1. L10 PtZn: GGA-PBEsol e-ph resistivity at 300 K (I ∥ ab) 3.640 micro-ohm cm, c-axis electron-phonon resistivity at 300 K 2.421 micro-ohm cm, dimensionless electron–phonon coupling λel-ph 0.151, electron mean free path (EMFP) at 300 K 36.51 nm
2. tantalum molybdenum nitride (TaMoN2) in P-6m2: GGA-PBEsol (remark: doubtful) e-ph resistivity at 300 K (I ∥ ab) 38.52 micro-ohm cm, c-axis electron-phonon resistivity at 300 K 26.63 micro-ohm cm, dimensionless electron–phonon coupling λel-ph 1.057
3. Au in I4/mmm: GGA-PBEsol e-ph resistivity at 300 K (I ∥ ab) 2.398 micro-ohm cm, c-axis electron-phonon resistivity at 300 K 2.357 micro-ohm cm, dimensionless electron–phonon coupling λel-ph 0.164, electron mean free path (EMFP) at 300 K 36.44 nm; vs observed: Au (Fm-3m): electron–phonon coupling constant 0.13 (femtosecond pump-probe reflectivity); Au (fcc, Fm-3m): resistivity 2.2 μΩ cm (293 K)
4. niccolite (NiAs), +2% biaxial strain parallel to (0001), zero out-of-plane strain: GGA-PBEsol e-ph resistivity at 300 K (I ∥ ab) 18.93 micro-ohm cm, c-axis electron-phonon resistivity at 300 K 21.49 micro-ohm cm, dimensionless electron–phonon coupling λel-ph 0.654, electron mean free path (EMFP) at 300 K 4.590 nm; vs observed: unstrained NiAs (P63/mmc): resistivity 34 μΩ cm (powder, 300 K, four-lead)
5. Al2SbP in R-3m: GGA-PBEsol e-ph resistivity at 300 K (I ∥ ab) 17.84 micro-ohm cm, c-axis electron-phonon resistivity at 300 K 19.88 micro-ohm cm, dimensionless electron–phonon coupling λel-ph 0.779, electron mean free path (EMFP) at 300 K 6.944 nm
6. 211 MAX phase Nb2AlC: r²SCAN e-ph resistivity at 300 K (I ∥ ab) 11.81 micro-ohm cm, c-axis electron-phonon resistivity at 300 K 60.02 micro-ohm cm, dimensionless electron–phonon coupling λel-ph 0.345, electron mean free path (EMFP) at 300 K 9.017 nm; vs observed: resistivity 39 μΩ cm (211 MAX phase, 300 K), resistivity 29 μΩ cm (300 K)
7. famatinite (Cu3SbS4), P = 4 GPa: GGA-PBEsol (remark: doubtful) e-ph resistivity at 300 K (I ∥ ab) 78.28 micro-ohm cm, c-axis electron-phonon resistivity at 300 K 121.1 micro-ohm cm, dimensionless electron–phonon coupling λel-ph 0.272, electron mean free path (EMFP) at 300 K 6.736 nm
8. intermetallic TiCuAl2 in P-6m2: r²SCAN (remark: doubtful) e-ph resistivity at 300 K (I ∥ ab) 12.65 micro-ohm cm, dimensionless electron–phonon coupling λel-ph 0.307